With HSE, we obtain for hexagonal HgWTe2 in P-6m2 a calculated lowest direct bandgap of 1.51 eV.
With HSE, we obtain for tetragonal CdZnSiTe4 in I-4 a calculated lowest direct bandgap of 1.93 eV.
With HSE, we obtain for Rb3SbS2F4 in P3m1 a calculated lowest direct bandgap of 2.87 eV.
With r2SCAN+rVV10, we obtain for orthorhombic Li5CrI8 in Cmmm a calculated lowest direct bandgap of 1.72 eV.
With HSE, we obtain for SbAs3TeS5 in P21 a calculated lowest direct bandgap of 1.79 eV.
With HSE, we obtain for tetragonal Cs2NaBiI6 in I4/m a calculated lowest direct bandgap of 3.34 eV.
Calculations on cubic Li3WO3N in I-43m with HSE yield a calculated lowest direct bandgap of 3.14 eV and a calculated band gap with SOC of 3.03 eV.
Calculations on rhombohedral AlSiTe in R-3m with HSE yield a calculated lowest direct bandgap of 1.94 eV.
Calculations on orthorhombic YCuTeS in Pnma with HSE yield a calculated lowest direct bandgap of 1.70 eV.
With HSE, we obtain for SrSc2O4 in Cmcm a calculated lowest direct bandgap of 4.58 eV.
Calculations on tetragonal ZrOSe in P4/nmm with HSE yield a calculated lowest direct bandgap of 1.33 eV.
With HSE, we obtain for cubic ZrRuTe in F-43m a calculated lowest direct bandgap of 1.75 eV.
With HSE, we obtain for cubic Tl2InReO6 in Fm-3m a calculated lowest direct bandgap of 2.44 eV.
In experiments on ZnSiP2 (I-42d), the smallest direct gap is 3.03 eV (80 K, thermoreflection). Calculations on chalcopyrite ZnSiP2 in I-42d with HSE yield a calculated lowest direct bandgap of 1.97 eV.
Calculations on rhombohedral InCrHf2Se6 in R-3 with HSE yield a calculated lowest direct bandgap of 1.57 eV.
Calculations on tetragonal Li2SrSiO4 in I-42m with HSE yield a calculated lowest direct bandgap of 7.40 eV.
Measurements on LuTaO4 (phase not stated) find a density of 9.75 g/cm³. With HSE, we obtain for M-type LuTaO4 a calculated lowest direct bandgap of 5.91 eV, a density ρ of 9.78 g cm⁻³ and an energy relative to competing phases of 8 meV atom⁻¹.
With HSE, we obtain for Li2Mg3GeSi in R3m a calculated lowest direct bandgap of 1.13 eV, a density ρ of 2.41 g cm⁻³ and an energy relative to competing phases of 6 meV atom⁻¹.
Calculations on monoclinic Li5AuO4 in C2/m with HSE yield a calculated lowest direct bandgap of 3.78 eV.
Calculations on BaGeF6 in R-3m with HSE yield a calculated lowest direct bandgap of 8.51 eV.
With HSE, we obtain for orthorhombic Lu2W3O12 a calculated lowest direct bandgap of 6.29 eV.
Calculations on trigonal Cs2ZrF6 in P-3m1 with r2SCANh yield a calculated lowest direct bandgap of 8.86 eV, a density ρ of 4.44 g cm⁻³ and an energy relative to competing phases of -34 meV atom⁻¹.
Calculations on monoclinic KGeBrF2 in P2_1/m with r²SCAN yield a calculated lowest direct bandgap of 4.06 eV.
Calculations on orthorhombic CoF3 in C222_1 with r2SCAN+U yield a calculated lowest direct bandgap of 2.64 eV.
Experiment gives AlSeBr (monoclinic, P21/m) a density of 2.98 g/cm³. Calculations on orthorhombic AlSeBr in Pca2_1 with HSE06+D3 yield a calculated lowest direct bandgap of 4.60 eV, a density ρ of 3.77 g cm⁻³ and an energy relative to competing phases of 12 meV atom⁻¹.
In experiments on InO(OH) (Pmn21), the optical gap is 3.7 eV (at an unstated temperature, by diffuse reflectance, on a powder). Calculations on orthorhombic InO(OH) in Pmn2_1 with HSE yield a calculated lowest direct bandgap of 3.44 eV.
Calculations on northupite (Na3Mg(CO3)2Cl) with HSE yield a calculated lowest direct bandgap of 6.05 eV.
Calculations on monoclinic KAlWO5 in Cc with HSE yield a calculated lowest direct bandgap of 4.46 eV.
With HSE, we obtain for triclinic GaGeO2(PO4) in P1 a calculated lowest direct bandgap of 6.04 eV.
In experiments on BN (hexagonal layered, P63/mmc), the smallest direct gap is 6.36 eV (film, 300 K, photocurrent excitation spectroscopy). With r2SCAN+rVV10, we obtain for hexagonal BN a calculated lowest direct bandgap of 5.17 eV.
Calculations on Ra2BiTe in C2/m with HSE yield a calculated lowest direct bandgap of 0.62 eV.
Calculations on hexagonal LaCuO2 in P6_3/mmc with r²SCAN yield a calculated lowest direct bandgap of 2.76 eV.